Calculated properties

PbFe12O19 in No. 194 was studied in MS2, where its atomic volume equals 9.2 Å³ per atom. As measured, it has a volume of 10.44 Å³/atom (diffraction).
Within hybrid DFT (HSE06), BeMnSe2 in I-42d is found to have a theoretical bandgap of 3.54 eV.
Within r2SCAN+rVV10, Rb4SeS in No. 123 is found to have an atomic volume of 40.2 Å³ per atom.
Within DFT (r2SCAN), YNb2Ni9 in No. 166 is found to have an Y 4d orbital occupancy per atom of 2.4, an occupied Y 4d band center relative to the Fermi level of -2.83 eV, a Nb 4d orbital occupancy per atom of 4.3, an occupied Nb 4d band center relative to the Fermi level of -2.66 eV, a Ni 3d orbital occupancy per atom of 8.8 and an occupied Ni 3d band center relative to the Fermi level of -2.16 eV.
Within r2SCAN+U+rVV10, CsFe2SnCl8 in C2/m is found to have a V_zz(Cs) of -7.38 ×10²¹ V/m², an EFG asymmetry parameter η at the Cs site of 0.15, an unsigned quadrupole coupling constant (QCC) of Cs of 0.612 MHz, a highest zero-field quadrupole resonance frequency of the Cs nuclei of 0.131 MHz, a V_zz(Fe) of 9.76 ×10²¹ V/m² and an EFG asymmetry parameter η at the Fe site of 0.22.
Within DFT (r2SCAN), Ta2Co in No. 140 is found to have a formation energy per atom of -0.18 eV atom⁻¹.
Within DFT (r2SCAN), the (0 1 0) La2Zr2O7 surface in No. 12 (outermost layer La, subsurface 2 O) is found to have a displacement of surface lanthanum atoms away from the middle of the slab of -0.17 Å.
CsPuP2S7 in No. 14 was studied in r2SCAN+rVV10, where its E_hull equals 0.0 meV atom⁻¹, its cohesive energy (E_coh) equals 4.04 eV atom⁻¹, its theoretical density equals 3.86 g cm⁻³ and its formation energy per atom including spin-orbit coupling equals -1.018 eV atom⁻¹.
Ti2Si3Se in No. 63 was studied in DFT (r2SCAN), where its formation energy per atom equals -0.61 eV atom⁻¹.
Within r2SCAN shifted to the HSE06 gap, PrPmO2(O2) in Cm (remark: 4f levels left out) is found to have a lowest photon energy with direct absorption coefficient α_dir ≥ 1 μm⁻¹ of 5.50 eV, a theoretical absorption onset relative to the band gap of 0.25 eV, a lowest photon energy with direct absorption coefficient α_dir ≥ 10 μm⁻¹ of 5.77 eV, a direct contribution to the absorption coefficient at 589 nm of 0.00 per μm and a photovoltaic efficiency limit of a 0.5 μm film from direct optical transitions of 0.0 %.
MnNiRhAl in No. 216 was studied in DFT (r2SCAN), where its CIE 1976 lightness equals 75, its a* coordinate in CIELAB color space equals 2, its b* equals 8 and its C* equals 9.
The (11-20) surface of Ca4CoO6 in R-3c (ending in 2 Ca over 2 O) was studied in r2SCAN+U, where its azimuthally averaged tensile surface stress equals 0.3 N/m.
Within DFT (r2SCAN), Rh2AuZn9 in No. 123 is found to have a D(E_F) of 0.28 per eV per atom.
Within DFT (r2SCAN), BaP3 in C2/m is found to have a formation energy per atom of -0.80 eV atom⁻¹.
Within r2SCAN+U+rVV10, Na3VBr6 in C2 is found to have a μ_V of 1.86 μB.
Within DFT-PBEsol, CoP2O6 in No. 162 (remark: not the ground state) is found to have a VRH shear modulus G of 110.2 GPa, a VRH-averaged elastic modulus E of 279.6 GPa, a stiffness matrix element C11 of 495.6 GPa, a stiffness matrix element C12 of 185.5 GPa, a stiffness matrix element C13 of 80.78 GPa and a stiffness matrix element C33 of 261.4 GPa.
Within r2SCAN+U, CaV2O4 in P1 is found to have an effective mass of electrons at an angle of 3° to [1−10] of 32 m₀.
Within r2SCAN+rVV10 with HSE06 band edges, the V(Te) defect in MgBe2Te3 in No. 9 (position 4a, x/a = 0.36, y/b = 0.23, z/c = 0.63) (remark: further charges may be stable) is found to have a PL FWHM (300 K, electron capture, initial charge +1) of 0.46 eV.
K2NaUBr6 in No. 14 was studied in r2SCAN+U, where its V_zz(K) equals -0.73 ×10²¹ V/m², its EFG asymmetry parameter η at the K site equals 0.74, its unsigned quadrupole coupling constant (QCC) of K equals 1.06 MHz, its highest zero-field quadrupole resonance frequency of the K nuclei equals 0.577 MHz, its V_zz(Na) equals 0.11 ×10²¹ V/m² and its EFG asymmetry parameter η at the Na site equals 0.34.
NaPuCl4 in No. 123 was studied in r2SCAN+U, where its mean Bader basin volume V_Bader of Na equals 9.8 Å3, its mean Bader basin volume V_Bader of Pu equals 20.2 Å3 and its mean Bader basin volume V_Bader of Cl equals 30.1 Å3.
ullmannite-type PdSbTe was studied in r2SCAN+rVV10, where its theoretical density equals 8.31 g cm⁻³, its E_hull (compound itself excluded from the hull) equals -33 meV atom⁻¹, its cohesive energy (E_coh) equals 3.63 eV atom⁻¹ and its electronic density of states at the Fermi level N(E_F) equals 0.43 per eV per atom.
SrMnFeAs2 in No. 119 was studied in DFT (r2SCAN), where its minimum iron–arsenic bond distance d_min equals 2.49 Å, its minimum manganese–arsenic bond distance d_min equals 2.49 Å and its minimum strontium–arsenic bond distance d_min equals 3.34 Å.
Rb2Au2Pb in No. 15 was studied in DFT (r2SCAN), where its Rb 4p orbital occupancy per atom equals 6.0, its occupied Rb 4p band center relative to the Fermi level equals -12.51 eV, its Au 5d orbital occupancy per atom equals 9.8, its occupied Au 5d band center relative to the Fermi level equals -4.10 eV, its Pb 6s orbital occupancy per atom equals 1.8 and its occupied Pb 6s band center relative to the Fermi level equals -8.46 eV.
Within hybrid DFT (HSE06), γ-TeO2 in No. 19 (+1% [001] uniaxial strain) is found to have a theoretical bandgap of 4.26 eV. In the lab, unstrained TeO2 (amorphous) shows an optical gap of 3.44 eV.
Ta5W in P-3m1 was studied in EAM (force field), where its lowest Γ-point phonon frequency excluding acoustic modes (imaginary reported as negative) equals 96.16 cm⁻¹.
Tl2InVBr6 in No. 2 was studied in r2SCAN+U+rVV10, where its electron effective mass in a direction tilted 4 degrees from the a axis equals 1.5 m₀ and its effective electron mass at 17° to the b* axis equals 5.6 m₀.
Within PET-OMat-S (machine-learned potential), CaNi3SiGe3O12 in No. 148 is found to have an atomic volume of 9.6 Å³ per atom.
CaVO2 in No. 166 was studied in r2SCAN+U, where its V_zz(Ca) equals -1.33 ×10²¹ V/m², its EFG asymmetry parameter η at the Ca site equals 0.03, its unsigned quadrupole coupling constant (QCC) of Ca equals 1.31 MHz, its highest zero-field quadrupole resonance frequency of the Ca nuclei equals 0.281 MHz, its V_zz(V) equals 0.90 ×10²¹ V/m² and its EFG asymmetry parameter η at the V site equals 0.24.
Within DFT (r2SCAN), ScNb2Ga2 in P4/mbm (remark: metallic, and in good metals electrons carry most of the heat) is found to have a Pugh's ductility index (B/G) of 1.54, a longitudinal elastic wave velocity (v_l) of 6.11 km s⁻¹, a speed of sound (transverse waves) of 3.61 km s⁻¹, a mean sound velocity v_m of 3.99 km s⁻¹, a Debye temp. of 457 K and a κ_L,min of 1.1 W m⁻¹ K⁻¹.
Within r2SCAN+U, Y3Mn2Sb3O14 in No. 166 (remark: has imaginary modes) is found to have a frequency of the most unstable phonon mode of -24 cm⁻¹ and an upper limit of the phonon spectrum of 821 cm⁻¹.
Within hybrid DFT (HSE06), RbHfF5 in No. 64 is found to have a theoretical minimum direct energy gap of 9.15 eV and a theoretical band-gap energy (incl. SOC) of 9.10 eV.
HfIrZn in Cmcm was studied in DFT (r2SCAN), where its absorptive part of the interband relative permittivity at 3 eV equals 11 and its absorptive part of the interband relative permittivity at 5 eV equals 12.